Calculated properties

MoNaO5Si (C2/c) was studied in r2SCAN+U shifted to the HSE06 gap, where its computed absorption edge offset above Eg equals 0.54 eV, its photon energy hν at the 10 per micron onset of direct absorption equals 1.59 eV and its ideal solar conversion efficiency of a 0.5 micron thick PV cell without phonon-assisted absorption equals 15.6 %.
KCuMgSe2 (P2/c) was studied in r2SCAN+rVV10, where its average Bader charge of K equals 0.83 e, its average Bader charge of Cu equals 0.20 e, its average Bader charge of Mg equals 1.64 e and its average Bader charge of Se equals -1.34 e.
wolframite-type NiO4W was studied in r2SCAN meta-GGA, where its largest local magnetic moment (spin contribution) equals 1.665 μ_B and its optical transition energy (median) equals 5.783 eV. In experiments on it, the ordered moment is 2.25 μB (single crystal, for Ni, single-crystal neutron diffraction).
Within r2SCAN meta-GGA, a (110) slab of OSc3Zr (Cm) (outermost layer a half-occupied layer of Sc, subsurface O) is found to have a work function of 3.11 eV.
Within r2SCAN meta-GGA, CuLaPtSn2 (P4/nmm) is found to have a mass density of 9.51 g/cm3.
Within r2SCAN meta-GGA, CoSc4Zn (F-43m) is found to have a dNN(Sc–Co) of 2.54 Å, a nearest-neighbour Zn–Zn distance of 2.70 Å and a dNN(Sc–Zn) of 3.01 Å.
Ag2Cl6Sn (R-3) was studied in r2SCAN+rVV10, where its average second-order on-site IFC of Ag atoms equals 38 N/m, its average second-order on-site IFC of Sn atoms equals 237 N/m and its average second-order on-site IFC of Cl atoms equals 79 N/m.
Within SOGGA11, MoNb5Sn2 (P-4m2) ((001) in-plane biaxial strain of -3%, no out-of-plane cell relaxation) is found to have a density of states N(E) averaged over approximately EF ± 0.2 eV of 0.884 states/eV per atom, a strain energy per atom of 45.16 meV/atom and a mean biaxial stress (tension positive) of -13.11 GPa.
AuPdTa3 (I4mm) was studied in r2SCAN meta-GGA, where its elastic shear modulus equals 76.3 GPa, its elastic modulus equals 204 GPa, its ν equals 0.34, its mass density equals 16.4 g/cm3, its bulk modulus (K) equals 212 GPa and its elastic anisotropy index Aᵁ equals 0.99.
Within r2SCAN+rVV10, a-Ta2O5-HfO2-TiO2 (molar ratio 53.8:26.2:20) (remark: a learned potential made the glass; this method failed its lab check; its conductivities tend to be low) is found to have an Allen–Feldman thermal conductivity κAF at T = 100 K of 0.359 W/mK, an Allen–Feldman thermal conductivity κAF at T = 150 K of 0.484 W/mK, an Allen–Feldman thermal conductivity κAF at T = 200 K of 0.576 W/mK, an Allen–Feldman thermal conductivity κAF at T = 250 K of 0.645 W/mK, an Allen–Feldman thermal conductivity κAF at T = 400 K of 0.765 W/mK and an Allen–Feldman thermal conductivity κAF at T = 500 K of 0.806 W/mK.
NiPd6Ta2 (Fmmm) was studied in r2SCAN meta-GGA, where its unscreened plasma energy of the conduction electrons equals 3.13 eV, its minimum unscreened ħω_p over polarizations equals 2.67 eV, its lowest plasmon energy ħω_pl equals 9.97 eV, its solar absorptance αs (opaque) equals 40 %, its visible light transmittance of a 10 nm film equals 17 % and its spectral width of the indefinite-permittivity range equals 0.00 eV.
BaI6K2Sn (R3) (uniaxial [11-20] strain of -0.8%) was studied in DFT (PBEsol) (remark: without LO-TO splitting), where its highest-frequency Γ mode without LO–TO splitting equals 109 cm⁻¹.
Within r2SCAN+rVV10, Ba2PtS3 (Immm) is found to have a Ba 5d PDOS at EF (states/eV/Ba atom) of 0.060, a Pt 5d PDOS at EF (states/eV/Pt atom) of 0.93 and a S 3p PDOS at EF (states/eV/S atom) of 0.29.
Cu3Po4Ta (Fmm2) was studied in Boltzmann equation in r2SCAN, where its fractional contribution of intermode tunnelling to κph at T = 300 K from the phonon Boltzmann equation in r2SCAN equals 4.96 %, its κph anisotropy ratio (max/min, 300 K, r2SCAN-BTE) equals 1.95, its worst-direction phonon thermal conductivity kph at 300 K (Boltzmann transport, r2SCAN) equals 0.80 W/mK, its average phonon linewidth-to-frequency ratio at 300 K from the Boltzmann transport equation with r2SCAN equals 4.15 % and its direction-averaged lattice contribution to the thermal conductivity at 300 K from Boltzmann transport theory at the r2SCAN level equals 1.24 W/mK.
Within r2SCAN+D3(BJ), CaGeO3 perovskite (Pnma) ((100) plane strained biaxially by -2.25%) is found to have a softest optical mode frequency at q = 0 (negative if unstable) of 157.2 cm⁻¹, a mean clamped-ion dielectric constant of 3.976 and a directionally averaged long-wavelength refractive index of 1.994.
Au3ZnZr (C2/m) was studied in r2SCAN meta-GGA, where its unsigned quadrupole coupling constant (QCC) of Zn equals 5.99 MHz and its highest nuclear quadrupole resonance frequency of zinc equals 1.64 MHz.
Se4SnTe (C2/m) (at a temperature of 300 K) was studied in r2SCAN+rVV10, where its 50% thermal conductivity accumulation frequency at 100 nm grain size equals 45 cm⁻¹ and its 90% thermal conductivity accumulation frequency at 100 nm grain size equals 120 cm⁻¹.
Within HSEsol, AlAs3Ga2 (Cmc2_1) is found to have a net magnetization of 0.00 μB per atom.
O8Rb3V3 (P-3m1) was studied in r2SCAN+U, where its net magnetization equals 0.00 μB per atom.
Within HSE06 hybrid DFT, VRh (Pm-3m) is found to have an average volume per atom of 14.1 Å3/atom. In the lab, VRh (P4/mmm) shows a volume of 13.58 Å³/atom (diffraction).
Within r2SCAN+rVV10, CuLaTe2 (P2/m) is found to have a lowest antisite pair formation energy of 1.43 eV.
Within r2SCAN meta-GGA, GaCr3VSe8 (R3m) is found to have a per-atom electron population of the occupied Ga(4s) states of 1.1, an occupied Ga 4s band center relative to the Fermi level of -7.99 eV, a per-atom electron population of the occupied Ga(4p) states of 1.7, a per-atom electron population of the occupied Cr(3d) states of 4.8, an occupied Cr 3d band center relative to the Fermi level of -2.50 eV and a per-atom electron population of the occupied V(3d) states of 3.7.
Within r2SCAN meta-GGA, TiMnIrGe (F-43m) (at 600 K) is found to have a 50% thermal conductivity accumulation frequency at 100 nm grain size of 93 cm⁻¹ and a 90% thermal conductivity accumulation frequency at 100 nm grain size of 238 cm⁻¹.
BaBi2Ni (Cmcm) was studied in r2SCAN+rVV10, where its incompressibility equals 55 GPa.